Experimental results

## Li5NBr2 (Immm, 16 atoms per cell, powder X-ray diffraction)
Lab-measured results
unit cell volume: 277.6 Å³

## Ba5Nb4O15 (P-3m1, 24 atoms per cell, 293 K, powder X-ray diffraction)
Lab-measured results
unit cell volume: 342.8 Å³